Calculated properties

1. MgSe2 in Pa-3, on the lattice of MgTe2: HSE06@PBE calculated band gap Eg 2.27 eV
2. MoSTe in R3m, sheet, 2 layers: LDA cleavage energy 0.39 J m-2
3. TaTlBr5Cl3 in P1: r²SCAN calculated lowest direct bandgap 2.13 eV, calculated band gap with SOC 1.99 eV
4. PbF2 in Fm-3m: RPBE electron effective mass 0.65 m_0
5. B2 AgSc: LDA (remark: doubtful) G_VRH 34.49 GPa, Young's modulus E in the Hill approximation 93.05 GPa, ν (Hill average) 0.349, longitudinal sound velocity vl (polycrystalline) 4.668 km s⁻¹, S-wave velocity of the polycrystalline material 2.248 km s⁻¹, ΘD (elastic) 284.0 K
6. SrCl2O4 in Cm: r²SCAN heat of formation -0.84 eV/atom
7. NbTiC2 in P-3m1: r²SCAN heat of formation -0.48 eV/atom
8. Bi2S3, 2D sheet, two layers, parallel, S over S: PBE+D3(BJ) interlayer binding energy of the bilayer 0.199 J m-2
9. Zn2CdO3 in I-4m2: PET-OMAD-S (machine-learned potential) elastic tensor component C44 39.50 GPa, ν (Hill average) 0.396, longitudinal sound velocity vl (polycrystalline) 5.208 km s⁻¹, S-wave velocity of the polycrystalline material 2.158 km s⁻¹, ΘD (elastic) 308.4 K
10. NbLi3S4 in I-43m: GGA-PBE crystal density 2.58 g/cc, signed distance to the hull of all other phases (positive above) 137 meV/atom, E_coh 4.06 eV/atom [experiment: NbLi3S4 (rock salt): density = 2.92 g/cm³ (powder, mechanochemically prepared, may contain amorphous phase, gas pycnometry)]
11. Na2CaGd2O5 in Cmcm: GGA-PBE atomic volume 14.4 Å³/atom
12. MoTaN in P4/nmm: r²SCAN heat of formation -0.89 eV/atom
13. Sr2ScRuO6 in P21/c: r²SCAN energy release (−ΔE) on reactive uptake of CO2 1.37 eV per molecule, first-step gravimetric CO2 capacity 15.8 %
14. fcc Al, -2% uniaxial strain along [001]: r²SCAN density of states within about 0.2 eV of the Fermi energy 0.359 states/eV per atom, average vF 15.13 10⁵ m/s, orientationally averaged unscreened plasma frequency 12.42 eV, unscreened plasma energy in the basal plane 12.49 eV, Drude plasma energy ħω_p along the c axis 12.29 eV, bulk resistivity × MFP, directional mean 5.294 10⁻¹⁶ Ω m² [experiment: unstrained Al (Fm-3m): plasma energy = 14.9 eV, plasma energy = 14.76 eV (Drude fit to measurements, epsilon infinity taken as 1), product of resistivity and mean free path = 7.6 10⁻¹⁶ Ω m² (single crystal, by Fuchs' model, residual resistivity against thickness)]
15. BiO in R-3m, wavelength: 633, thickness: 10: r2SCAN, for the best-conducting or the mean polarisation first plasmon energy Ep (best-conducting or mean polarisation) 9.84 eV, interband onset energy (interband ε₂ = 1, best-conducting or average polarisation) 1.22 eV
16. LiMo2Ni7 in C2/m: r²SCAN net magnetization 0.00 μB/atom